Calculated properties

r²SCAN predicts that InGaAl2N4 [Cm] has a lowest ω_opt(Γ) (< 0 if imaginary) of 127.6 cm-1, an α_V/3 (300 K) of 3.255 ppm/K, a thermodynamic Grüneisen parameter γ_th at 300 K of 0.767, an isobaric heat capacity C_p at T = 300 K of 135.84 J/(mol K) and a third-law entropy at 298.15 K of 117.52 J/(mol K). r²SCAN predicts that Hf3N4 [C2/m] has a lowest ω_opt(Γ) (< 0 if imaginary) of 87.24 cm-1, an α_V/3 (300 K) of 5.942 ppm/K, a thermodynamic Grüneisen parameter γ_th at 300 K of 1.596, an isobaric heat capacity C_p at T = 300 K of 132.23 J/(mol K) and a third-law entropy at 298.15 K of 141.75 J/(mol K). r²SCAN gives PtAl4 [I4/mmm] a lowest ω_opt(Γ) (< 0 if imaginary) of 79.33 cm-1, an α_V/3 (300 K) of 14.53 ppm/K, a basal-plane linear expansion coefficient α_⊥ at 300 K of 14.27 ppm/K, a c-axis coefficient of thermal expansion (CTE) at 300 K of 15.05 ppm/K, a thermodynamic Grüneisen parameter γ_th at 300 K of 2.133 and an isobaric heat capacity C_p at T = 300 K of 117.60 J/(mol K). PET-OMAD-S (machine-learned potential) predicts that monoclinic HfO2 [P21/c] (at 4 GPa) has a lowest ω_opt(Γ) (< 0 if imaginary) of 133.0 cm-1, an α_V/3 (300 K) of 6.328 ppm/K, a thermodynamic Grüneisen parameter γ_th at 300 K of 1.152, an isobaric heat capacity C_p at T = 300 K of 56.64 J/(mol K) and a third-law entropy at 298.15 K of 54.39 J/(mol K). Experimentally, HfO2 (P21/c) at ambient pressure has a heat capacity of 60.3 J/(mol K) (298.15 K, evaluated compilation). Experimentally, HfO2 (monoclinic, P21/c) at ambient pressure has a linear thermal expansion coefficient of 6.45 10⁻⁶/K (298 to 1973 K) and a standard entropy of 59.4 J/(mol K) (298 K). r²SCAN gives Ni2GaAl [P4/mmm] a lowest ω_opt(Γ) (< 0 if imaginary) of 160.6 cm-1, an α_V/3 (300 K) of 12.93 ppm/K, a thermodynamic Grüneisen parameter γ_th at 300 K of 2.116, an isobaric heat capacity C_p at T = 300 K of 94.92 J/(mol K) and a third-law entropy at 298.15 K of 117.36 J/(mol K). GGA-PBEsol predicts that WPt2Cu [P4/mmm] has a lowest ω_opt(Γ) (< 0 if imaginary) of 101.2 cm-1, an α_V/3 (300 K) of 8.162 ppm/K, a thermodynamic Grüneisen parameter γ_th at 300 K of 2.220, an isobaric heat capacity C_p at T = 300 K of 98.52 J/(mol K) and a third-law entropy at 298.15 K of 144.04 J/(mol K). PET-OMAD-S (machine-learned potential) gives CaMg2La [Fm-3m] a lowest ω_opt(Γ) (< 0 if imaginary) of 137.3 cm-1, an α_V/3 (300 K) of 17.68 ppm/K, a thermodynamic Grüneisen parameter γ_th at 300 K of 1.212, an isobaric heat capacity C_p at T = 300 K of 97.88 J/(mol K) and a third-law entropy at 298.15 K of 154.36 J/(mol K). GGA-PBEsol predicts that half-Heusler TiNiSn [F-43m] has a lowest ω_opt(Γ) (< 0 if imaginary) of 225.7 cm-1, an α_V/3 (300 K) of 8.448 ppm/K, a thermodynamic Grüneisen parameter γ_th at 300 K of 1.548, an isobaric heat capacity C_p at T = 300 K of 69.81 J/(mol K) and a third-law entropy at 298.15 K of 86.40 J/(mol K). Experimentally, it has a linear thermal expansion coefficient of 10.3 10⁻⁶/K (cubic half-Heusler, 295 K, temperature-dependent powder X-ray diffraction). GGA-PBEsol predicts that Ga5P3Sb2 [I-4m2] has a lowest ω_opt(Γ) (< 0 if imaginary) of 46.91 cm-1, an α_V/3 (300 K) of 5.048 ppm/K, a thermodynamic Grüneisen parameter γ_th at 300 K of 0.636, an isobaric heat capacity C_p at T = 300 K of 228.4 J/(mol K) and a third-law entropy at 298.15 K of 322.8 J/(mol K). r²SCAN predicts that NbVMo2 [P4/mmm] has a lowest ω_opt(Γ) (< 0 if imaginary) of 193.2 cm-1, an α_V/3 (300 K) of 6.123 ppm/K, a basal-plane linear expansion coefficient α_⊥ at 300 K of 6.043 ppm/K, a c-axis coefficient of thermal expansion (CTE) at 300 K of 6.284 ppm/K, a thermodynamic Grüneisen parameter γ_th at 300 K of 1.680 and an isobaric heat capacity C_p at T = 300 K of 94.76 J/(mol K). GGA-PBEsol gives otavite (CdCO3) [R-3c] (at 1.5 GPa) a lowest ω_opt(Γ) (< 0 if imaginary) of 84.33 cm-1, an α_V/3 (300 K) of 7.222 ppm/K, a thermodynamic Grüneisen parameter γ_th at 300 K of 0.932, an isobaric heat capacity C_p at T = 300 K of 81.35 J/(mol K) and a third-law entropy at 298.15 K of 96.95 J/(mol K). Experiment gives CdCO3 (G0_2 (calcite type), R-3c) at ambient pressure a heat capacity of 82.39 J/(mol K) (298.15 K). Experiment gives CdCO3 (R-3c) at ambient pressure a standard entropy of 25.2 cal/(mol K) (298 K). Experiment gives CdCO3 (otavite, R-3c) at ambient pressure a linear thermal expansion coefficient of 22.7 10⁻⁶/K (along c, 293 to 593 K). PET-OMAD-S (machine-learned potential) gives Hf2N2O [I4/mmm] a lowest ω_opt(Γ) (< 0 if imaginary) of 165.7 cm-1, an α_V/3 (300 K) of 0.538 ppm/K, a thermodynamic Grüneisen parameter γ_th at 300 K of 0.144, an isobaric heat capacity C_p at T = 300 K of 94.50 J/(mol K) and a third-law entropy at 298.15 K of 107.90 J/(mol K). GGA-PBEsol gives InAl2P2Bi [Cm] a lowest ω_opt(Γ) (< 0 if imaginary) of 49.43 cm-1, an α_V/3 (300 K) of 3.440 ppm/K, a thermodynamic Grüneisen parameter γ_th at 300 K of 0.448, an isobaric heat capacity C_p at T = 300 K of 133.56 J/(mol K) and a third-law entropy at 298.15 K of 187.92 J/(mol K). r²SCAN predicts that RhPt [P4/nmm] has a lowest ω_opt(Γ) (< 0 if imaginary) of 83.72 cm-1, an α_V/3 (300 K) of 8.490 ppm/K, a thermodynamic Grüneisen parameter γ_th at 300 K of 2.482, an isobaric heat capacity C_p at T = 300 K of 50.68 J/(mol K) and a third-law entropy at 298.15 K of 73.28 J/(mol K). PET-OMAD-S (machine-learned potential) gives ScAlN2 [R-3m] a lowest ω_opt(Γ) (< 0 if imaginary) of 161.9 cm-1, an α_V/3 (300 K) of 8.016 ppm/K, a basal-plane linear expansion coefficient α_⊥ at 300 K of 9.113 ppm/K, a c-axis coefficient of thermal expansion (CTE) at 300 K of 5.823 ppm/K, a thermodynamic Grüneisen parameter γ_th at 300 K of 1.750 and an isobaric heat capacity C_p at T = 300 K of 72.56 J/(mol K). PET-OMAD-S (machine-learned potential) predicts that YScAs2 [R-3m] has a lowest ω_opt(Γ) (< 0 if imaginary) of 154.9 cm-1, an α_V/3 (300 K) of 10.43 ppm/K, a basal-plane linear expansion coefficient α_⊥ at 300 K of 9.867 ppm/K, a c-axis coefficient of thermal expansion (CTE) at 300 K of 11.56 ppm/K, a thermodynamic Grüneisen parameter γ_th at 300 K of 1.462 and an isobaric heat capacity C_p at T = 300 K of 95.36 J/(mol K).